Computed values

| Compound | Symmetry | Case | experimental value | Functional | Remark | Result |
|---|---|---|---|---|---|---|
| K2Ge(IO3)6 | #148 | Pm substitutional on K (Pm(K)) | - | r²SCAN with HSE06 band edges | further charges may be stable; 4f levels left out | charge-state transition level (2+/0) referenced to the VBM 3.05 eV; charge-state transition level (2+/0) under the CBM 1.48 eV |
| V2PdC | #194 | - | - | DFT-r2SCAN | - | L* 83; colour parameter a* 1; b* 5; C* 5 |
| germanium-I | - | complex of a Li interstitial defect and a substitutional Sn dopant (Li(i)–Sn(Ge)) | - | DFT-r2SCAN | - | complex binding energy (energy cost of separating the pair) for (Sn(Ge)–Li(i))[+] formed from Sn(Ge)[0] + Li(i)[+] 0.03 eV |
| PtAu2O5 | #10 | - | - | DFT-r2SCAN | - | density ρ 10.52 g cm⁻³; energy above the convex hull of competing phases 240 meV atom⁻¹; energy of cohesion 3.42 eV per atom; D(EF) 0.25 per eV per atom |
| orthorhombic yttrium fluoride | - | Ru interstitial migration, +1 charge state, unpaired electrons: 1 | - | DFT-r2SCAN | - | energy barrier for migration along [0 1 0] 1.56 eV; upper-bound migration barrier for 3D percolation 2.08 eV |
| tetragonal TeO2 (110)/tetragonal CuInS2 (101) heterojunction | - | - | - | r²SCAN+rVV10 with HSE06 band edges | - | hole barrier from the film into the substrate -1.20 eV; electron barrier from the substrate into the film 1.74 eV |
| NaLiPd2F6 | R3 | - | - | DFT-r2SCAN | - | principal component of the electric field gradient at the sodium site 0.55 ×10²¹ V/m²; quadrupole asymmetry parameter for sodium 0.00; absolute value of eQV_zz/h at the sodium nucleus 1.37 MHz; position of the highest-frequency peak in the sodium NQR spectrum 0.686 MHz; principal component of the electric field gradient at the lithium site 0.05 ×10²¹ V/m²; quadrupole asymmetry parameter for lithium 0.00 |
| Ba3GeAs4 | Pnma | - | - | r²SCAN+rVV10 | - | compression modulus 38 GPa |
| AgCuGa2Te2Se2 | #5 | - | - | HSE06 + SOC | - | Seebeck coefficient at zero doping and T = 600 K -590 μV K⁻¹; Seebeck coefficient at zero doping and T = 900 K -398 μV K⁻¹ |
| KFeCl3 | Pnma | - | - | r²SCAN+U | - | K RMS displacement per axis at 0 K 0.067 Å; Fe RMS displacement per axis at 0 K 0.051 Å; Cl RMS displacement per axis at 0 K 0.060 Å |
| HfZrBiP | #187 | - | - | DFT-r2SCAN | - | imaginary part of the interband dielectric function at 3 eV 16; imaginary part of the interband dielectric function at 5 eV 8.9 |
| magnesium polonide (MgPo) | #216 | - | - | r²SCAN+rVV10 | - | electron effective mass for density of states calculations 0.11 mₑ; effective density of states at the conduction band edge at 300 K 9.8e+17 cm⁻³; gap to the next-higher conduction band 3.78 eV; effective hole mass 0.83 mₑ; valence-band density-of-states effective mass 3.0 mₑ; VB effective density of states at 300 K 1.3e+20 cm⁻³ |
| RbNbSe3 | P212121 | - | - | r²SCAN+rVV10 | - | compression modulus 29 GPa |
| a-Al2MgO4 | - | Nb substitutional on Al (Nb(Al)), averaged over sites | - | DFT-HSE06 | this method failed its lab check; a learned potential made the glass | U_eff = E(q+1) + E(q−1) − 2E(q) at q = +1 0.93 eV; U_eff = E(q+1) + E(q−1) − 2E(q) at q = 0 0.76 eV |
| TaCuZn | #107 | - | - | DFT-r2SCAN | - | average net Bader charge per Ta atom 0.65 e; average net Bader charge per Cu atom -0.46 e; average net Bader charge per Zn atom -0.19 e |
| HgZnSeTe | #9 | - | - | DFT-r2SCAN | - | compression modulus 50 GPa |
| Nb5Ru3(110) | #123 | 11.2 Å thick film | - | r²SCAN+SOC | - | N(E) within ~0.2 eV of EF 0.902 states/eV per atom |
| Sr3Au4Sn4 | #71 | - | - | DFT-r2SCAN | - | formation energy -0.66 eV per atom |
| 3R beta-CuCNS | #160 | B substitutional on C (B(C)), 1 out of 13 | undoped CuCNS (beta, hexagonal (rhombohedral), R3m): band gap 3.6 eV (powder, UV-visible absorption) | DFT-r2SCAN | - | computed largest spacing between adjacent energy levels near the Fermi level 2.330 eV; computed gap between the highest occupied and lowest unoccupied levels 0.000 eV |
| Cu2SiSe2S | #36 | - | - | GW (G0W0 from r²SCAN) | - | quasiparticle renormalization factor Z at the VBM 0.72; quasiparticle renormalization factor Z at the CBM 0.78 |
| BaInGeH | #156 | in the unit cell of SrInGeH | - | SevenNet-0 (machine-learned potential) | - | frequency of the lowest Γ-point optical mode (negative values denote imaginary frequencies) 65.66 cm^-1 |
| YPtAg | #2 | - | - | DFT-r2SCAN | - | DOS at the Fermi level (SOC included) 0.38 per eV per atom |
| tantala (Ta2O5) | #12 | - | Ta2O5 (Pmmm): volume 12.73 Å³/atom (diffraction) | DFT-r2SCAN | doubtful: it relaxed to a cell whose proportions differ from the given one's by over 8% | volume per atom 17.5 Å^3/atom |
| Eu2(C2O4)(HPO3)2·4H2O | #2 | - | - | DFT-r2SCAN | - | VB effective density of states at 300 K 3.5e+20 cm⁻³; VB1–VB2 splitting in the spin channel of the VBM 0.01 eV; separation of the valence-band edges of the two spin channels 0.14 eV |
| Hf16F | #164 | spin polarisation off | - | DFT-r2SCAN | - | formation energy -0.23 eV per atom |
| PdCu2Te6 | #162 | +1.5% (0001) biaxial strain, out-of-plane dimension fixed | - | DFT (LDA) | - | N(E) within ~0.2 eV of EF 0.549 states/eV per atom |
| La2Pd3AuZn4 | P-4m2 | - | - | DFT-r2SCAN | - | σ_abs/V for a small spherical nanoparticle in water at λ = 400–700 nm 25 μm²/μm³; σ_abs/V for a small spherical nanoparticle in water at λ = 700–1350 nm 5.0 μm²/μm³ |
| BaZn2Si2 | #139 | - | - | DFT-r2SCAN | - | room-temperature resistivity 23.0 micro-ohm cm |
| CsRu2As2 | #139 | - | - | DFT-r2SCAN | - | absolute value of eQV_zz/h at the ruthenium nucleus 39.7 MHz; position of the highest-frequency peak in the ruthenium NQR spectrum 11.9 MHz; principal component of the electric field gradient at the arsenic site -5.07 ×10²¹ V/m²; quadrupole asymmetry parameter for arsenic 0.00; absolute value of eQV_zz/h at the arsenic nucleus 38.2 MHz; position of the highest-frequency peak in the arsenic NQR spectrum 19.1 MHz |
| calcium lanthanum sulfide (CaLa2S4) | #122 | - | - | DFT-r2SCAN | - | first-neighbor distance r(Ca–S) 2.88 Å; first-neighbor distance r(La–S) 2.90 Å |
| Mg3Pd2Ga | #227 | - | - | DFT-r2SCAN | - | absolute value of eQV_zz/h at the palladium nucleus 93.3 MHz; position of the highest-frequency peak in the palladium NQR spectrum 28.0 MHz; principal component of the electric field gradient at the gallium site -4.70 ×10²¹ V/m²; quadrupole asymmetry parameter for gallium 0.00; absolute value of eQV_zz/h at the gallium nucleus 19.4 MHz; position of the highest-frequency peak in the gallium NQR spectrum 9.71 MHz |
| TiTaPt2 | #123 | - | - | DFT-r2SCAN | - | per-atom electron population of the occupied Ti(3d) states 2.9; occupied Ti 3d band center relative to the Fermi level -1.90 eV; per-atom electron population of the occupied Ta(5d) states 4.0; occupied Ta 5d band center relative to the Fermi level -2.70 eV; per-atom electron population of the occupied Pt(5d) states 8.8; occupied Pt 5d band center relative to the Fermi level -4.32 eV |